DFT results

LaAgSeTe in #166, N on the Se site (N_Se), 1 in every 8 substituted by PBEsol → theoretical widest gap near the Fermi level 1.374 eV, theoretical gap between filled and empty levels 0.000 eV
N2S3Cl2, sheet by HISS → theoretical widest gap near the Fermi level 3.151 eV, theoretical gap between filled and empty levels 3.151 eV
In2Te5(I) in Cc, Sn substituting for Te (site 1 of 5), 5% Sn by evGW0@r2SCAN → theoretical widest gap near the Fermi level 0.990 eV, theoretical gap between filled and empty levels 0.990 eV
Cu₂CdSiS₄ in #31, Te on the S site (Te_S) (site 2 of 3), 1 in every 16 substituted by HSE06 → theoretical widest gap near the Fermi level 2.007 eV, theoretical gap between filled and empty levels 2.007 eV [measured: undoped Cu2CdSiS4 (Pmn21): band gap 2.52 eV (powder, UV/Vis/NIR diffuse reflectance)]
InGaSe₃ in #9, neutral Ga antisite on the In site (Ga_In), 30 atoms per supercell by RS-DDH → theoretical widest gap near the Fermi level 1.925 eV, theoretical gap between filled and empty levels 1.925 eV
ZnPSeS2, neutral Se-on-S antisite in a sheet, 30-atom cell by HLE16 → theoretical widest gap near the Fermi level 2.434 eV, theoretical gap between filled and empty levels 2.434 eV
Mg₃Y₂Si₃N₈ in #6, neutral Si vacancy (V_Si) (site 2 of 2), 32 atoms per supercell by r2SCAN+D3(BJ) → theoretical widest gap near the Fermi level 1.025 eV, theoretical gap between filled and empty levels 0.000 eV
SrBi2HfO6 in R3, neutral O interstitial, 30-atom cell by HSE06 → theoretical widest gap near the Fermi level 4.034 eV, theoretical gap between filled and empty levels 4.034 eV
MgPdCuO₄ in #74, neutral Cu vacancy (V_Cu), 28 atoms per supercell by HISS → theoretical widest gap near the Fermi level 1.653 eV, theoretical gap between filled and empty levels 1.653 eV, net spin moment of the cell 1 μB, largest spin moment on one atom 0.807 μB
CaY2Se4 in P2/m by GW (G0W0 from r2SCAN) → theoretical widest gap near the Fermi level 2.485 eV, theoretical gap between filled and empty levels 2.485 eV
In₇P₆As in #1 by HSE06 → theoretical widest gap near the Fermi level 1.333 eV, theoretical gap between filled and empty levels 1.333 eV
chalcopyrite copper aluminum disulfide in #122, W on the Al site (W_Al), 1 in every 8 substituted by r2SCAN → theoretical widest gap near the Fermi level 0.345 eV, theoretical gap between filled and empty levels 0.270 eV [measured: undoped CuAlS2 (chalcopyrite, I-42d): band gap 3.49 eV]
SnPtS3Se in Cm, P substituting for Se (next to 3 Sn), 1 in 6 by HSE06+D3(BJ) → theoretical widest gap near the Fermi level 1.331 eV, theoretical gap between filled and empty levels 0.000 eV
Hg₂OCl in #2 by GW (G0W0 from r2SCAN) → theoretical widest gap near the Fermi level 2.837 eV, theoretical gap between filled and empty levels 2.837 eV
Bi₁₂S₂₃I in #8 by LDA (remark: doubtful) → theoretical widest gap near the Fermi level 0.333 eV
ScSbSeTe₂ in #1 by HSE06+D3(BJ) → theoretical widest gap near the Fermi level 0.923 eV, theoretical gap between filled and empty levels 0.923 eV
Sb₆S₄Te₅, neutral Te antisite on the S site (Te_S) (site 1 of 4) in a sheet, 30 atoms per supercell by HSE06 → theoretical widest gap near the Fermi level 1.184 eV, theoretical gap between filled and empty levels 1.184 eV
Y₂Sc₃GaN₆ in #12, neutral Sc vacancy (V_Sc) (site 2 of 2), 36 atoms per supercell by HSE06 (remark: doubtful: a missing or small moment may come from starting with too little spin, or none) → theoretical widest gap near the Fermi level 1.836 eV
magnesium germanium arsenide in #122 by B3LYP → theoretical widest gap near the Fermi level 1.486 eV, theoretical gap between filled and empty levels 1.486 eV
Bi2Fe4O9 in Pbam by HSE06 (remark: not the ground state) → theoretical widest gap near the Fermi level 2.807 eV, theoretical gap between filled and empty levels 2.807 eV, largest spin moment on one atom 4.256 μB [measured: band gap 2.1 eV (approximate value), ordered moment 3.73 μB (single crystal, for Fe, 15 K, single-crystal neutron diffraction)]
Ga₃AsSb₂ in #25, neutral As self-interstitial (Asᵢ), 24 atoms per supercell by HSE06 → theoretical widest gap near the Fermi level 0.224 eV, theoretical gap between filled and empty levels 0.000 eV
InGa5AsSb5 in P2, neutral Ga vacancy (site 1 of 3), 24-atom cell by HSE06 → theoretical widest gap near the Fermi level 0.266 eV, theoretical gap between filled and empty levels 0.000 eV
Ca₂Zn₂P₃ in #2 by v2-sregTM → theoretical widest gap near the Fermi level 0.461 eV, theoretical gap between filled and empty levels 0.461 eV
copper metasilicate in #11, Ni on the Cu site (Ni_Cu), 1 in every 6 substituted by HSE06 (remark: not the ground state; doubtful: the run may have ended in a false, metastable or unconverged electronic or spin state) → theoretical widest gap near the Fermi level 3.840 eV, theoretical gap between filled and empty levels 3.840 eV, net spin moment of the cell 5 μB, largest spin moment on one atom 0.754 μB [measured: undoped CuSiO3 (dehydrated dioptase, R-3): band gap 3.52 eV (powder, 300 K, UV-VIS reflectance)]